monoclinic Co2 Fe5 Ni3 (C2/m, monoclinic) by r2SCAN meta-GGA => energy above the hull (EAH) 67 meV atom⁻¹, cohesive energy of the solid 4.76 eV atom⁻¹, density of states at the Fermi energy 0.58 per eV per atom, bare electronic specific heat coefficient γ 13.7 mJ/(mol K²), ρ_calc 8.35 g/cc
tetragonal ordered Zr0.2Ti0.8Fe (P4/mmm, tetragonal) by r2SCAN meta-GGA => energy above the hull (EAH) 59 meV atom⁻¹, cohesive energy of the solid 4.93 eV atom⁻¹, density of states at the Fermi energy 0.67 per eV per atom, bare electronic specific heat coefficient γ 3.16 mJ/(mol K²), ρ_calc 6.59 g/cc
orthorhombic Pd1 Rh1 Zn6 (Fmmm, orthorhombic) by r2SCAN meta-GGA => energy above the hull (EAH) 90 meV atom⁻¹, cohesive energy of the solid 2.59 eV atom⁻¹, density of states at the Fermi energy 0.31 per eV per atom, bare electronic specific heat coefficient γ 5.92 mJ/(mol K²), ρ_calc 9.00 g/cc
monoclinic C5 N1 Zr6 (C2/m, monoclinic) by r2SCAN meta-GGA => energy above the hull (EAH) 0.0 meV atom⁻¹, cohesive energy of the solid 7.61 eV atom⁻¹, density of states at the Fermi energy 0.15 per eV per atom, bare electronic specific heat coefficient γ 4.3 mJ/(mol K²), ρ_calc 6.66 g/cc
PtGaTaO6 (P42nm) by r2SCAN meta-GGA => lattice vibrational entropy at 50 K 9.0 J/(mol K), lattice vibrational entropy at 100 K 36.0 J/(mol K), lattice vibrational entropy at 200 K 100.8 J/(mol K), lattice vibrational entropy at 298 K 159.3 J/(mol K), lattice vibrational entropy at 600 K 289.8 J/(mol K), lattice vibrational entropy at 1000 K 398.7 J/(mol K)
monoclinic Fe1 Ge1 (C2/m, monoclinic) by r2SCAN meta-GGA => energy above the hull (EAH) 79 meV atom⁻¹, cohesive energy of the solid 4.24 eV atom⁻¹, density of states at the Fermi energy 0.45 per eV per atom, bare electronic specific heat coefficient γ 2.12 mJ/(mol K²), ρ_calc 7.52 g/cc; vs experiment: Fe1 Ge1 (P213): Sommerfeld coefficient = 10.6 mJ/(mol K²) (at low temperatures, from the heat capacity, on single crystals)
rock-salt ThN (Fm-3m) by Eliashberg theory (on r2SCAN's linear response, with PBEsol's spin-orbit correction) => r2SCAN electronic specific heat coefficient γ, including any spin-orbit correction 4.42 mJ/(mol K²), anisotropic Eliashberg Tc with the r2SCAN functional (incl. SOC correction, if any) 9.1 K, dimensionless e-ph coupling constant 0.80, superconducting critical temperature Tc from the isotropic Eliashberg equations 8.3 K, superconducting gap variation across the Fermi surface (r2SCAN, SOC-corrected where applicable) 35 %, intrinsic London penetration depth 39 nm; vs experiment: Sommerfeld coefficient = 3.1 mJ/(mol K²), superconducting temperature = 3.2 K
3R-CaSi2 (R-3m, rhombohedral) by r2SCAN meta-GGA => lattice vibrational entropy at 50 K 3.3 J/(mol K), lattice vibrational entropy at 100 K 17.1 J/(mol K), lattice vibrational entropy at 200 K 48.6 J/(mol K), lattice vibrational entropy at 298 K 73.2 J/(mol K), lattice vibrational entropy at 600 K 121.8 J/(mol K), lattice vibrational entropy at 1000 K 159.3 J/(mol K)
rhombohedral Ba8 Pt3 Rh1 (R-3m, rhombohedral) by r2SCAN+rVV10 => energy above the hull (EAH) 2 meV atom⁻¹, cohesive energy of the solid 4.05 eV atom⁻¹, density of states at the Fermi energy 0.46 per eV per atom, bare electronic specific heat coefficient γ 13.0 mJ/(mol K²), ρ_calc 5.68 g/cc, energy of formation including the spin-orbit interaction -0.507 eV atom⁻¹
NaCl-type CrC by PBEsol+DMFT => coefficient of the T-linear term in the electronic heat capacity 9.814 mJ/(mol K²)
orthorhombic Co1 Mn2 S4 (Imma, orthorhombic) by r2SCAN meta-GGA => energy above the hull (EAH) 57 meV atom⁻¹, cohesive energy of the solid 4.07 eV atom⁻¹, density of states at the Fermi energy 0.19 per eV per atom, bare electronic specific heat coefficient γ 3.15 mJ/(mol K²), ρ_calc 4.05 g/cc
orthorhombic Nb2 Rh5 V1 (Pbam, orthorhombic) by r2SCAN meta-GGA => energy above the hull (EAH) 11 meV atom⁻¹, cohesive energy of the solid 6.11 eV atom⁻¹, density of states at the Fermi energy 0.50 per eV per atom, bare electronic specific heat coefficient γ 9.44 mJ/(mol K²), ρ_calc 10.66 g/cc
orthorhombic Ni2 Te1 (Cmcm, orthorhombic), on the lattice of Ni2Se by PBEsol+DMFT => coefficient of the T-linear term in the electronic heat capacity 9.534 mJ/(mol K²)
orthorhombic O2 Sn2 Ti5 V1 (Amm2, orthorhombic), at 3 GPa by PBEsol+DMFT => coefficient of the T-linear term in the electronic heat capacity 22.64 mJ/(mol K²)
trigonal Ir2 Ni1 (P-3m1, trigonal) by PBEsol+DMFT => coefficient of the T-linear term in the electronic heat capacity 10.116 mJ/(mol K²)
orthorhombic Au3 Ga1 La2 (Pmm2, orthorhombic) by r2SCAN meta-GGA => energy above the hull (EAH) 0.0 meV atom⁻¹, cohesive energy of the solid 4.39 eV atom⁻¹, density of states at the Fermi energy 0.58 per eV per atom, bare electronic specific heat coefficient γ 8.22 mJ/(mol K²), ρ_calc 10.86 g/cc, energy of formation including the spin-orbit interaction -0.918 eV atom⁻¹